DFT results

open-framework Si (Si24), for T = 600 K | r2SCAN | median free path ℓ of the phonons that carry heat 120 nm | median group speed of heat-conducting phonon modes 4.4 km/s | median relaxation time of heat-carrying phonons 26 ps
Ag₂SeSiTe₂ [Cmc2₁] | HSE06 + SOC | undoped a-axis Seebeck coefficient at 600 K -181 μV K⁻¹ | undoped a-axis Seebeck coefficient at 900 K 16 μV K⁻¹ | Sb (undoped, 600 K) -625 μV K⁻¹ | Sb (undoped, 900 K) -298 μV K⁻¹ | intrinsic c-axis thermopower at 600 K -780 μV K⁻¹ | intrinsic c-axis thermopower at 900 K -475 μV K⁻¹
FeO₆Pb₂Ta [P4/mmm] | PBEsol+DMFT (remark: not the ground state) | theoretical band gap 0.28 eV
InZr₃ [P6₃/mmc] | PET-OMAD-S (machine-learned potential) | average volume per atom 21.6 A^3/atom [lab value: InZr3 (Pm-3m): volume 22.18 Å³/atom (diffraction)]
RbInO2 [R-3m] | SevenNet-0 (machine-learned potential) | formation enthalpy -1.52 eV atom⁻¹
SeSr₄Te₃(121) [P2/c], top layer SeSr4Te3, then SeSr4Te3 | r2SCAN+rVV10 | direction-averaged surface stress (tensile positive) 0.7 N/m
BaCr₃CsF₁₂ [C2/c] | r2SCAN+U | average Bader charge of Cs 0.95 e | average Bader charge of Ba 1.77 e | average Bader charge of Cr 2.07 e | average Bader charge of F -0.75 e
FeGeIrRh [F4̄3m] | HISS (remark: doubtful: the cells may be in different spin or electronic states, so their differences needn't come from the stated change) | total magnetic moment per atom 0.89 μ_B/atom